First-principles data

AgHgLiS4Si [I-4, tetragonal], using the AgLiHgSiSe4 cell parameters; Hartree-Fock+SOC (remark: without LO-TO splitting); top zone-centre optical mode: 488 cm⁻¹
Co2RhTi [P4/mmm, tetragonal]; r2SCAN; bulk modulus: 196 GPa
Cl6CuNp [C2/m, monoclinic]; r²SCAN+rVV10; in-plane effective electron mass m*e,∥: 17 m_0; electron effective mass for density of states calculations: 12 m_0; effective DOS Nc (T = 300 K): 1.1e+21 cm^-3; CB1–CB2 separation within the CBM spin channel: 0.76 eV; energy separation to the opposite-spin conduction band minimum: 1.46 eV; hole effective mass: 9.7 m_0
monoclinic Gd3BiO3(100)/cubic MgSe(100); r²SCAN+rVV10; separation work: 0.906 J/m^2; minimum atom–atom distance between film and substrate: 2.02 Å; interface dipole potential: -0.119 eV
Bi6Ca4O13 [Amm2, orthorhombic]; PBEsol; lowest optical phonon frequency at Γ (imaginary shown as negative): 48.28 cm⁻¹; ε∞ (isotropic average): 5.619; static refractive index n(0) averaged over directions: 2.370
CuSi3Y2 [Fmmm, orthorhombic]; r2SCAN; ⟨ε2^inter⟩ (800–2500 nm): 18
Ca2In3Mg [Fmmm, orthorhombic]; r2SCAN; Ca 3d projected DOS at the Fermi level (states/eV per Ca atom): 0.42; In 5s projected DOS at the Fermi level (states/eV per In atom): 0.046; In 5p projected DOS at the Fermi level (states/eV per In atom): 0.38
AsInO4 [P21/c, monoclinic]; rSCAN; me*: 0.23 m_0
AlHoO3 [Pnma, orthorhombic]; r2SCAN; average on-site force constant of Ho: 257 N/m; average on-site force constant of Al: 327 N/m; average on-site force constant of O: 237 N/m
Cs2Sb2Zr [Ibam, orthorhombic]; r²SCAN+rVV10; valence-band separation Ev1 − Ev2: 0.66 eV
MnFe6Al5 [Cmmm]; r2SCAN (remark: metallic, and in good metals electrons carry most of the heat); K/μ: 1.70; longitudinal wave speed cL: 5.54 km/s; transverse elastic wave velocity vt: 3.18 km/s; average elastic wave velocity vm: 3.54 km/s; Debye temp.: 453 K; minimal lattice thermal conductivity (k_min): 1.2 W m-1 K-1
brannerite-type CdO6V2, Li_Cd; r²SCAN with HSE06 band edges (remark: further charges may be stable); (-1/+1) charge transition level above the VBM: 0.90 eV; (-1/+1) charge transition level below the CBM: 2.79 eV
Ca2Pd3AuAl4 [P-4m2], Na substituting for Ca, 1 in 8; PET-OMat-S (machine-learned potential); ΔE_sub: 1.30 eV
AlCu9NiRu [P3m1, trigonal], Va_Cu[0] (next to 3 Al, 10 Cu and 1 Ru), 36 atoms per supercell, pure elements as reference; SG4 (remark: doubtful: it includes the strain energy of another functional's geometry); formation energy E_f: 0.92 eV
Ba3Ca2N6Si2 [C2/c, monoclinic], negative charge carriers (e⁻); HSE06 + spin-orbit coupling; Seebeck coefficient at 900 K and a carrier concentration of 1e+18 cm⁻³: -564 uV/K; Seebeck coefficient at 900 K and a carrier concentration of 1e+19 cm⁻³: -367 uV/K; Seebeck coefficient at 900 K and a carrier concentration of 1e+20 cm⁻³: -181 uV/K
rock-salt LiH(100)/cubic CaTe(100); r²SCAN+rVV10; separation work: 0.350 J/m^2; minimum atom–atom distance between film and substrate: 2.41 Å; interface dipole potential: -0.495 eV
chalcopyrite AgInSe2 [I-42d]; MS-B86bl; calculated smallest direct gap: 0.198 eV [experiment: band gap 1.2 eV (powder, optical band gap)]
AuPd6Pt [P4/mmm, tetragonal]; PET-MAD-S 1.6 (machine-learned potential); ΔHf: -0.04 eV atom⁻¹
CdF10Pb4 [R-3m, rhombohedral]; r2SCAN; Vzz(Cd): -6.16 ×10²¹ V/m²; ηQ(Cd): 0.00
Cu2GeTe2 [C2/c, monoclinic]; r²SCAN+rVV10; size of the Ge NMR quadrupolar coupling CQ: 26.8 MHz; highest nuclear quadrupole resonance frequency of germanium: 4.20 MHz
Hf2N4NbTi [P2/m, monoclinic]; PBEsol; density of states within about 0.2 eV of the Fermi energy: 0.383 states/eV per atom; GH: 176.8 GPa; Hill-averaged Young's modulus: 441.2 GPa; Poisson's ratio (Voigt–Reuss–Hill average): 0.248; longitudinal wave velocity of the polycrystalline aggregate: 7.006 km/s; speed of sound (shear waves, polycrystal): 4.055 km/s
NiO4SrY [I4mm, tetragonal]; r²SCAN+U; small-sphere absorption in water over the 400–700 nm range: 7.9 μm²/μm³; small-sphere absorption in water over the 700–1350 nm range: 16 μm²/μm³
CaCuFS [P4/nmm, tetragonal], F_S, in the growth regime where the defect forms most readily; r²SCAN with HSE06 band edges (remark: further charges may be stable); formation energy for EF in the middle of the band gap: 2.50 eV
Ba2MnO3F [P4/nmm]; r²SCAN+U; per-axis rms displacement of Ba atoms from equilibrium at 298 K: 0.083 Å; per-axis rms displacement of Mn atoms from equilibrium at 298 K: 0.072 Å; per-axis rms displacement of O atoms from equilibrium at 298 K: 0.094 Å; per-axis rms displacement of F atoms from equilibrium at 298 K: 0.130 Å